Simulation summary

crystal  symmetry  system  functional  remark  result  measured
Ca4ZnO5  I4  +1.5% biaxial strain in the (001) plane  PBEsol  -  volume per atom 13.1 Å³/atom  -
LaThNi2  P21/m  -  r2SCAN  -  interband imaginary permittivity ε″ at 0.5 eV 75; interband imaginary permittivity ε″ at 0.75 eV 49; interband imaginary permittivity ε″ at 1 eV 38; interband imaginary permittivity ε″ at 1.25 eV 29; interband imaginary permittivity ε″ at 1.5 eV 25; interband imaginary permittivity ε″ at 2 eV 22  -
hexagonal Ga2Pd6P  P-62m  -  r2SCAN  -  interband imaginary permittivity ε″ at 0.5 eV 56; interband imaginary permittivity ε″ at 0.75 eV 35; interband imaginary permittivity ε″ at 1 eV 18; interband imaginary permittivity ε″ at 1.25 eV 14; interband imaginary permittivity ε″ at 1.5 eV 16; interband imaginary permittivity ε″ at 2 eV 28  -
LiTaOsSn  F-43m  -  r2SCAN  -  Pugh's ductility index (B/G) 2.12; longitudinal speed of sound 4.84 km s⁻¹; transverse wave speed c_T 2.60 km s⁻¹; Debye-averaged speed of sound 2.90 km s⁻¹; Debye temperature T_D 345 K; κ_min 0.89 W m⁻¹ K⁻¹  -
rhombohedral PtCaF6  R-3  -  r2SCAN  -  electron DOS effective mass 14 m0; N_c at room temperature 1.3e+21 cm^-3; ΔE to next CB 0.00 eV; m_h 9.8 m0; density of states effective mass of holes 27 m0; VB effective density of states at room temperature 3.5e+21 cm^-3  -
MgGa2SnN4  I-42m  -  PET-OMat-S (machine-learned potential)  -  volume per atom 13.0 Å³/atom  -
rhombohedral OsKF6  R-3  -  r2SCANh  -  E_form -2.43 eV per atom  -
rhombohedral Mn3Mg2S2Te3  R3m  -  PBEsol  -  largest on-site spin moment 4.328 μ_B  -
α-TeO2  -  -  r2SCAN  without LO-TO splitting  highest-frequency Γ mode without LO–TO splitting 780 cm-1  highest zone-centre phonon 786 cm⁻¹ (single crystal, 85 K, Raman scattering)
orthorhombic VCrMnO4  Imma  -  HSE06  -  ε_inf 4.51; refractive index 2.12; optical anisotropy Δn 0.063; electronic zero-frequency reflectivity R(0) 0.129; electronic polarizability 9.86 Å³ per formula unit  -
tetragonal Ga2PdIrSr  P4/nmm  recoil-free γ-ray resonance absorption by iridium-193  r2SCAN  -  Ir Mössbauer shift δ (w.r.t. Ir metal) -0.24 mm/s  -
hexagonal Cu5Ag  P-62m  -  PBEsol  -  ρ(300 K) 2.7 μΩ cm  -
rhombohedral Al7Au3Y  R-3c  -  r2SCAN  -  unscreened Drude plasma energy 3.60 eV; lowest principal unscreened plasma frequency 2.37 eV; lowest plasmon frequency 15.29 eV; fraction of incident sunlight absorbed by an opaque specimen 43 %; T_lum (film thickness 10 nm) 14 %; width of the hyperbolic frequency range 0.00 eV  -
triclinic Rb16B8O21  P1  -  HSE06  -  volume per atom 17.8 Å³/atom  -
Tl2Mn2CrS6  C2/m  -  r2SCAN  -  Tl-site V_zz -12.5 ×10²¹ V/m²; Tl quadrupolar asymmetry parameter η_Q 0.14; Mn-site V_zz 0.60 ×10²¹ V/m²; Mn quadrupolar asymmetry parameter η_Q 0.45; unsigned quadrupole coupling constant (QCC) of Mn 4.75 MHz; highest ν_NQR(Mn) 1.38 MHz  -
Cs2Rb2BeAs2  R-3m  -  r2SCAN+rVV10  -  As-site V_zz -4.49 ×10²¹ V/m²; As quadrupolar asymmetry parameter η_Q 0.00; unsigned quadrupole coupling constant (QCC) of As 33.7 MHz; highest ν_NQR(As) 16.9 MHz  -
trigonal Cu2YLaSi2  P-3m1  -  PBEsol  -  softest optical mode frequency at q = 0 (negative if unstable) 90.45 cm-1; phonon-limited basal-plane resistivity at room temperature 28.00 μΩ cm; c-axis electron-phonon resistivity at room temperature 86.64 μΩ cm; electron-phonon coupling parameter 0.273; electron mean free path (EMFP) at room temperature 9.196 nm  -
trigonal VBrCl  P3m1  -  mTASK  not the ground state  largest on-site spin moment 2.826 μ_B  -
monoclinic MnSn2B2O6  C2/m  -  r2SCAN+U+rVV10  -  44 component of the elastic stiffness tensor in Voigt notation 8.5 GPa; 55 component of the elastic stiffness tensor in Voigt notation 16.6 GPa; 66 component of the elastic stiffness tensor in Voigt notation 21.6 GPa; 15 component of the elastic stiffness tensor in Voigt notation -6.1 GPa; 25 component of the elastic stiffness tensor in Voigt notation 1.1 GPa; 35 component of the elastic stiffness tensor in Voigt notation -2.0 GPa  -
Zr5Ta  P-62m  -  PET-OMat-S (machine-learned potential)  -  volume per atom 22.4 Å³/atom  -
cubic Co4IrTi  F-43m  -  PBEsol  -  single-crystal elastic constant C44 112.8 GPa; largest on-site spin moment 1.506 μ_B; Poisson's ratio (Voigt–Reuss–Hill average) 0.310; longitudinal wave velocity of the polycrystalline aggregate 5.870 km s⁻¹; polycrystalline transverse sound velocity 3.078 km s⁻¹; Debye temperature from elastic constants 450.8 K  -
Mo  Im-3m  Li substituting for Mo, 1 in 32  r2SCAN  doubtful  N(E) within ~0.4 eV of E_F 0.554 states/eV per atom  -
ZrGeSeS3  Cmc21  -  r2SCAN+rVV10  -  volume per atom 22.4 Å³/atom  -
orthorhombic GaInAg  Pmmm  -  r2SCAN  -  DOS at E_F 0.30 per eV per atom  -